compound  space group  system  theory  cell volume per atom [Å³ per atom]  measured
3R-molybdenum disulfide  -  +1% uniaxial strain parallel to [11̄00]  HSE06+D3  17.7  unstrained MoS2 (R3m): volume = 17.61 Å³/atom (diffraction)
LiAuSb  F-43m  -  DFT (r2SCAN)  21.2  -
Sr3Si4P6  P21/m  -  DFT (r2SCAN)  22.6  -
PdAuIn₂  P3̄m1, trigonal  -  vdW-DF-cx  21.0  -